We ran r2SCAN+U on CaCrP₂O₇ in P1̄ and found that its volume at 300 K is 12.26 Å³/atom, its density at 300 K is 3.28 g/cm³, its static bulk modulus is 67 GPa, its bulk modulus at 0 K is 66 GPa, its bulk modulus at 300 K is 63 GPa and its heat capacity at constant pressure at 300 K is 183 J/(mol K). In experiments on it, the volume is 11.85 Å³/atom (diffraction).

When CaCo₃CuB in P6/mmm (-1.5% biaxial strain in the (0001) plane) is calculated with PBEsol+DMFT, the electronic heat capacity coefficient γ is 44.448 mJ/(mol K²).

We ran r2SCAN on PdAgAu in I4mm and found that its energy above hull is 22 meV/atom, its cohesive energy is 3.56 eV/atom, its states at Fermi level is 0.36 per eV per atom, its unenhanced Sommerfeld coefficient is 2.58 mJ/(mol K²), its density is 13.81 g/cm³ and its formation energy with spin-orbit coupling is -0.099 eV/atom.

When Ce₆Pd₁₂In₅ in P6₃/mcm is calculated with r2SCAN, the energy above hull is 13 meV/atom, the cohesive energy is 4.50 eV/atom, the states at Fermi level is 0.78 per eV per atom, the unenhanced Sommerfeld coefficient is 42.1 mJ/(mol K²) and the density is 9.32 g/cm³.